Simulation summary

At the r2SCAN+U level, MnNb3O6 (space group C2/m) shows a largest atomic moment of 4.32 μB, a magnetisation of 0.00 T and a lead of parallel spins over the best other order of -20 meV per magnetic atom.
According to r2SCAN, CeCd3As3 (space group P63/mmc) has a largest atomic moment of 1.03 μB.
According to r2SCAN, CsCl-type USb has a largest atomic moment of 2.72 μB, a magnetisation of 0.66 T, a size of the spin polarisation at Fermi level of 58 % and a lead of parallel spins over the best other order of 136 meV per magnetic atom. Experiment gives USb (Fm-3m) an ordered moment of 2.82 μB (for U, antiferromagnetic).
At the r2SCAN+U level, KFeO2 (space group P212121, no. 19) shows a largest atomic moment of 3.67 μB, a magnetisation of 0.00 T and a lead of parallel spins over the best other order of -329.4 meV per magnetic atom. Experimentally, KFeO2 (Pbca) has an ordered moment of 3.91 μB (for Fe, neutron powder diffraction).
According to r2SCAN, LaScSi (space group I4/mmm, no. 139) has a largest atomic moment of 0.25 μB and a size of the spin polarisation at Fermi level of 60 %.
According to r2SCAN, MgTiVO4 (space group P4122, no. 91) has a largest atomic moment of 1.89 μB, a magnetisation of 0.00 T and a lead of parallel spins over the best other order of -122 meV per magnetic atom.
At the r2SCAN level, CaFeCo2B2 (space group Cmmm, no. 65) shows a largest atomic moment of 2.00 μB, a magnetisation of 0.36 T, a size of the spin polarisation at Fermi level of 4 % and a lead of parallel spins over the best other order of 26 meV per magnetic atom.
At the r2SCAN level, Mn2CrO6 (space group P42/mnm, no. 136) (remark: the magnetic order is undecided) shows a largest atomic moment of 2.40 μB, a magnetisation of 0.00 T and a lead of parallel spins over the best other order of -35 meV per magnetic atom.
At the r2SCAN level, EuMg2Pd (space group Cmcm, no. 63) shows a largest atomic moment of 6.84 μB, a magnetisation of 0.00 T, a size of the spin polarisation at Fermi level of 0.0 % and a lead of parallel spins over the best other order of -12 meV per magnetic atom.
At the r2SCAN level, Eu2SiO4 (space group C2221, no. 20) shows a largest atomic moment of 6.77 μB, a magnetisation of 1.61 T and a lead of parallel spins over the best other order of 8 meV per magnetic atom. Measurements on Eu2SiO4 (P21/c) find an ordered moment of 6.36 μB (for Eu, saturation magnetization per Eu ion). Measurements on Eu2SiO4 (orthorhombic, Pnma) find a saturation moment per atom of 1.71 μB (powder, 0 K).
According to r2SCAN, Na2CoTiO4 (space group P2/c, no. 13) has a largest atomic moment of 2.56 μB and a magnetisation of 0.42 T.
According to r2SCAN, Ba2MnCd2As2O2 (space group I4/mmm, no. 139) has a largest atomic moment of 4.08 μB, a magnetisation of 0.00 T and a lead of parallel spins over the best other order of -37 meV per magnetic atom.
According to r2SCAN, SrLaNiO4 (space group I4mm, no. 107) has a largest atomic moment of 1.05 μB, a magnetisation of 0.00 T, a size of the spin polarisation at Fermi level of 0.0 % and a lead of parallel spins over the best other order of -5 meV per magnetic atom.
At the r2SCAN+U+rVV10 level, NaTi2Cl6 (space group C2/m, no. 12) (remark: the magnetic order is undecided) shows a largest atomic moment of 1.19 μB, a magnetisation of 0.17 T and a lead of parallel spins over the best other order of 0.1 meV per magnetic atom.
At the r2SCAN level, Fe5O6(OH)2 (space group Imm2, no. 44) shows a largest atomic moment of 3.83 μB, a magnetisation of 1.10 T, a size of the spin polarisation at Fermi level of 100 % and a lead of parallel spins over the best other order of -169 meV per magnetic atom.
At the r2SCAN+rVV10 level, EuNi2P4 (space group Fddd, no. 70) (remark: the magnetic order is undecided) shows a largest atomic moment of 6.74 μB, a magnetisation of 0.00 T, a size of the spin polarisation at Fermi level of 0.0 % and a lead of parallel spins over the best other order of -3 meV per magnetic atom.
At the r2SCAN level, tetragonal Ba2YCu3O6 (space group P4/mmm, no. 123) shows a largest atomic moment of 0.50 μB, a magnetisation of 0.00 T and a lead of parallel spins over the best other order of -62 meV per magnetic atom. In experiments on it, the ordered moment is 0.66 μB (for Cu).
At the r2SCAN level, Sr2NiSbO6 (space group I4/m, no. 87) shows a largest atomic moment of 0.93 μB, a magnetisation of 0.10 T and a lead of parallel spins over the best other order of 2 meV per magnetic atom.
At the r2SCAN level, Gd5Au10Cd3In2 (space group I4/mmm, no. 139) shows a largest atomic moment of 7.11 μB, a magnetisation of 1.00 T, a size of the spin polarisation at Fermi level of 0.0 % and a lead of parallel spins over the best other order of 7 meV per magnetic atom.
According to r2SCAN+rVV10, CrSb2S4I (space group C2/m, no. 12) has a largest atomic moment of 2.77 μB, a magnetisation of 0.00 T and a lead of parallel spins over the best other order of -2 meV per magnetic atom.
At the r2SCAN+rVV10 level, PaC (space group Pmm2, no. 25) shows a largest atomic moment of 0.21 μB, a magnetisation of 0.00 T, a size of the spin polarisation at Fermi level of 0.0 % and a lead of parallel spins over the best other order of -1 meV per magnetic atom.
According to r2SCAN+U, MnF3 (space group C2/c, no. 15) has a largest atomic moment of 3.30 μB, a magnetisation of 0.92 T and a lead of parallel spins over the best other order of 8 meV per magnetic atom. In the lab, MnF3 (C2/c) shows an ordered moment of 4 μB (monoclinic, for Mn, 4.2 K).
At the r2SCAN level, Rb2LiVCl6 (space group R-3m) shows a largest atomic moment of 1.73 μB and a magnetisation of 0.00 T.
At the r2SCAN level, NiSb2O6 (space group P42/mnm) shows a largest atomic moment of 1.66 μB, a magnetisation of 0.00 T and a lead of parallel spins over the best other order of -9 meV per magnetic atom. Experimentally, NiSb2O6 (P42/mnm) has an ordered moment of 1.6 μB (for Ni, 1.5 K, neutron powder diffraction).